With r2SCAN, we obtain for BN (F-43m) (-2.4% uniaxial strain along [001]) (remark: without LO-TO splitting) a highest zone-center phonon of 1070 cm⁻¹. When unstrained BN (zinc blende (cubic), F-43m) is measured, the highest zone-centre phonon is 1056 cm⁻¹ (Raman scattering). Calculations on monoclinic potassium thallium indium iodide K$_{2}$TlInI$_{4}$ (P2/m) with r²SCAN+rVV10 yield an energy above hull of 29 meV/atom, a cohesive energy of 2.71 eV/atom, a density of 4.42 g/cm³ and a formation energy with spin-orbit coupling of -1.095 eV/atom. Calculations on tetragonal praseodymium cobalt germanide PrCoGe$_{3}$ (I4mm) with r2SCAN yield an elastic constant (C11) of 189 GPa, an elastic constant (C12) of 66.0 GPa, an elastic constant (C13) of 62.8 GPa, an elastic constant (C33) of 184 GPa, an elastic constant (C44) of 51.8 GPa and an elastic constant (C66) of 61.8 GPa. Calculations on hexagonal yttrium rhodium phosphide YRh$_{6}$P$_{4}$ (P$\bar{6}$) with r2SCAN yield an interband ε2 (0.5 eV) of 45, an interband ε2 (0.75 eV) of 26, an interband ε2 (1 eV) of 24, an interband ε2 (1.25 eV) of 22, an interband ε2 (1.5 eV) of 23 and an interband ε2 (2 eV) of 21. Calculations on monoclinic Ca4Te2SeS (P2/m, no. 10) with r²SCAN+rVV10 yield a hole mass (along b) of 0.50 m_e, a hole mass (along a) of 0.55 m_e and a hole mass (normal to the ab plane) of 1.1 m_e. With r²SCAN+U, we obtain for tetragonal BaCu$_{4}$FeLa$_{4}$O$_{13}$ (P4/m) a theoretical band gap of 0.0 eV. With r²SCAN+rVV10, we obtain for triclinic C$_{35}$H$_{33}$NO$_{4}$S (P1) a theoretical band gap of 2.9 eV. Calculations on a neutral rhodium-site vacancy (V$_{Rh}$) in orthorhombic magnesium rhodium silicide MgRh$_{2}$Si (Cmcm) (24-atom supercell, elemental reference states) with TM (remark: doubtful: it includes the strain energy of another functional's geometry) yield a formation energy of 2.2 eV. Calculations on rhombohedral aluminum hafnium nitride Al$_{2}$Hf$_{5}$N$_{3}$(01$\bar{1}$5) (R$\bar{3}$m) with r²SCAN+rVV10 yield a work function of 3.8 eV. With HSE06, we obtain for tetragonal radium palladium oxide Ra$_{2}$PdO$_{4}$ (I4/mmm) a theoretical band gap of 0.0 eV. Calculations on Ba2Mg2Al5Ga (C222) with MACE-MPA-0 (machine-learned potential) yield a bulk modulus of 40 GPa. With r2SCAN, we obtain for orthorhombic zirconium iron osmium boride ZrFeOs$_{2}$B$_{2}$ (Cmmm) (spin spiral with a rotation angle of 120°) a magnetic moment of 0.0 μB per atom.